First-principles data

According to rev-vdW-DF2, S (space group P21/c) (at a pressure of 2 GPa) has a volume per atom of 21.4 Å3/atom. Experimentally, S (P21/c) at ambient pressure has a volume of 24.30 Å³/atom (diffraction).
According to r2SCAN, Na3CeV2Se6 (sodium cerium vanadium selenide) (space group C2/m) has a 5d-projected electron count per Ce site in the occupied bands of 2.1, a 4f-projected electron count per Ce site in the occupied bands of 1.1, an occupied Ce 4f band centre relative to EF of -0.93 eV, a 3d-projected electron count per V site in the occupied bands of 3.6, an occupied V 3d band centre relative to EF of -1.39 eV and a 4p-projected electron count per Se site in the occupied bands of 4.8.
At the r2SCAN with HSE06 band edges level, La on Sr's site in SrTiO3 (space group P4mm) (remark: By its imaginary polar vibration the perfect crystal would distort at 0 K, and these numbers are for the undistorted form) shows a (0/+) CTL above the VBM of 3.36 eV and a (0/+) CTL below the CBM of 0.00 eV.
At the r2SCAN level, the Ti-Co-Ir compound Ti3Co2Ir (space group P-3m1) (remark: metallic, and in good metals electrons carry most of the heat) shows a ratio of bulk modulus to shear modulus of 2.08, a longitudinal wave velocity of 5.86 km s⁻¹, a speed of sound (transverse waves) of 3.17 km s⁻¹, a vm of 3.54 km s⁻¹, a T_Debye of 438 K and a minimum lattice thermal conductivity of 1.2 W/mK.
According to r2SCAN, MnCo (space group Pmm2) has a formation enthalpy of 0.10 eV per atom.
At the r2SCAN+SOC level, K2Cu2GeS4 (space group P2/c) shows a thermopower S (undoped, T = 900 K) of -634 μV K⁻¹.
At the r2SCAN level, Zr2CN (space group R-3m) shows a hyperbolic spectral bandwidth Δ(ħω) of 0.00 eV and a mean imaginary dielectric constant ε₂ due to interband transitions at wavelengths of 800 to 2500 nm of 2.3.
At the r2SCAN+U level, Cu5O2(SeO3)2Cl2 (space group P21/c) shows a mean Bader charge on copper atoms of 1.20 e, a mean Bader charge on selenium atoms of 2.10 e, a mean Bader charge on chlorine atoms of -0.63 e and a mean Bader charge on oxygen atoms of -1.12 e.